r²SCAN run on HfFeZn2 in #63 finished: net magnetic moment = 0.49 μB per atom
r²SCAN+rVV10 run on cubic LuS(100)/cubic NaCl(100) stack, fit 2 finished: shortest distance across = 3.06 Å, interface dipole = 0.726 eV
G0W0 from HSE06 with spin-orbit coupling run on Fe2B2O5 in #2, DFT+U geometry obtained with the r2SCAN functional finished: calculated band gap = 4.56 eV [measured: band gap = 3.6 eV (absorption edge from diffuse reflectance)]
r²SCAN run on V2Mo3 in R-3m finished: reflectance (450 nm) = 58 %, reflectance (550 nm) = 60 %, reflectance (633 nm) = 61 %, reflectance (650 nm) = 62 %
r²SCAN run on Y2Co3 in Immm finished: field gradient Vzz (Y) = -6.76 ×10²¹ V/m², field gradient's asymmetry (Y) = 0.97
r²SCAN run on Ti2GeSi in #38 finished: volume = 15.3 Å³ per atom
r²SCAN+D3(BJ) run on ZrCl2 in #42 finished: volume = 21.7 Å³ per atom [measured: ZrCl2 (R3m): volume = 21.33 Å³/atom (diffraction)]
r²SCAN + SOC run on CrNiRuGa in #216 finished: orbital moments (spins along a, Cr) = -0.011 μB, orbital moments (spins along a, Ni) = 0.027 μB, orbital moments (spins along a, Ru) = 0.023 μB
r²SCAN + SOC run on Hg3CdSe4 in #31 (remark: The undoped crystal's own electrons and holes change the coefficient by 10 μV/K or more up to 10¹⁹ per cm³ at 300 K, up to 10²⁰ at 600 K and up to 10²⁰ at 900 K, and the second set's often at heavier doping and lower temperature too. Those values, of which some even have their sign reversed, hang on the gap, and on giving electrons and holes the same relaxation time. r2SCAN can close a real gap. HSE06 gives these bands a gap of 0.21 eV) finished: undoped Seebeck coefficient (300 K) = -81 μV/K, undoped Seebeck coefficient (600 K) = -75 μV/K, undoped Seebeck coefficient (900 K) = -72 μV/K
r²SCAN run on FeOF in P21/c finished: mean spins with what they induce (Fe) = 4.68 μB
r²SCAN run on CsCuInP6O18 in #2 finished: energy above hull = 0.0 meV/atom, cohesive energy = 5.12 eV/atom, density = 3.28 g/cm³
r²SCAN run on SrHf0.125Sn0.875O3 in #140, substitutionally disordered alloy (remark: The cell didn't keep the structure that is given, since the atoms of one kind of site moved 0.32 Å together, so its values are those of a distorted form) finished: mean lengths of the given structures bonds (Hf–O) = 2.07 Å, mean lengths of the given structures bonds (Sn–O) = 2.06 Å
r²SCAN run on Nb7Te6 in #2 finished: nearest neighbours (Nb–Nb) = 2.73 Å, nearest neighbours (Nb–Te) = 2.75 Å
r²SCAN run on Y2AgBiO6 in #146 (remark: signs depend on the cell's orientation) finished: piezoelectric stress coefficient (e11) = -0.06 C/m², piezoelectric stress coefficient (e14) = 0.11 C/m², piezoelectric stress coefficient (e15) = 0.07 C/m², piezoelectric stress coefficient (e22) = 0.00 C/m², piezoelectric stress coefficient (e31) = -0.83 C/m², piezoelectric stress coefficient (e33) = -1.46 C/m²
r²SCAN+rVV10 run on Ba3GeTe4 in #31 finished: mean electron effective mass = 0.48 electron masses
r²SCAN+rVV10 run on RbLiBeBr4 in #11 finished: electron mass (at 12° from a) = 0.36 m_e, electron mass (across that direction) = 0.35 m_e
r²SCAN run on Ba3Co(CN)3 in P63/m, at 300 K finished: lattice thermal conductivity (a) = 2.1 W/(m K), lattice thermal conductivity (b) = 2.1 W/(m K)
r²SCAN+rVV10 run on LiCuSe2 in #14 finished: density = 5.06 g/cm³, energy above competing phases = 82 meV/atom, cohesive energy = 3.34 eV/atom
HSE06 run on CdZn4Se5 in R3m, Zn vacancy, site 3a at 0 0 0.4 (remark: further charges may be stable) finished: transition level above valence band (+2/0) = 0.11 eV, transition level below conduction band (+2/0) = 1.80 eV, transition level above valence band (0/-2) = 0.49 eV, transition level below conduction band (0/-2) = 1.41 eV
r²SCAN run on KTi4S8 in #166 finished: formation energy = -1.60 eV per atom
r²SCAN run on LiCa2MgN2 in #160 finished: bulk modulus = 47 GPa
vdW-DF2 run on LaAgOSe in P4/nmm, +2% uniaxial strain along [001] (remark: without LO-TO splitting) finished: highest zone-center phonon frequency = 407 cm⁻¹
SevenNet-0 (machine-learned potential) run on GdNi4Ga2Al in #166 finished: bulk modulus = 108 GPa
r²SCAN+rVV10 run on RbK2NpS4 in #10 finished: electron density of states mass = 9.0 m_e, effective density of conduction states at 300 K = 6.8e+20 per cm³, distance to the next conduction band of its spin = 0.00 eV, hole mass = 3.8 m_e, hole density of states mass = 5.6 m_e, effective density of valence states at 300 K = 3.3e+20 per cm³
r²SCAN+rVV10 run on SrGeS3 in #12 finished: energy above hull = 37 meV/atom, cohesive energy = 4.29 eV/atom, density = 3.54 g/cm³
HSE06 run on Na2Mn2USe6 in #12 finished: calculated gap of one spin = 2.94 eV
HSE06 run on Na2MgSiTe4 in #121, cell parameters taken from Na2MgSiSe4 finished: mean distance to the nearest neighbour = 2.674 Å, mean distance from the Te site to its first shell of neighbours = 2.488 Å
r²SCAN run on CoIr in #187 (remark: metallic, and in good metals electrons carry most of the heat) finished: bulk over shear modulus = 1.95, longitudinal sound speed = 5.46 km/s, transverse sound speed = 3.01 km/s, mean sound speed = 3.36 km/s, Debye temperature = 426 K, minimum lattice thermal conductivity = 1.2 W/(m K)
r²SCAN run on Ir2CuInB in #123 finished: field gradient Vzz (Cu) = -1.18 ×10²¹ V/m², field gradient's asymmetry (Cu) = 0.00, quadrupole coupling size (Cu) = 6.25 MHz, highest NQR line (Cu) = 3.13 MHz, field gradient Vzz (In) = -7.79 ×10²¹ V/m², field gradient's asymmetry (In) = 0.00
HSE06 run on monoclinic HfO2, barium-magnesium pair (Ba_Hf–Mg_Hf) (remark: shallow levels aren't counted) finished: lowest stable charge = -4 e
r²SCAN run on YScO2Se in #11 finished: rms displacement along one axis at 298 K (Y) = 0.072 Å, rms displacement along one axis at 298 K (Sc) = 0.078 Å, rms displacement along one axis at 298 K (O) = 0.079 Å, rms displacement along one axis at 298 K (Se) = 0.094 Å
r²SCAN+U run on BiMn6O8(PO4) in #216 finished: magnetisation = 1.33 T, spin polarisation at Fermi level = 100 %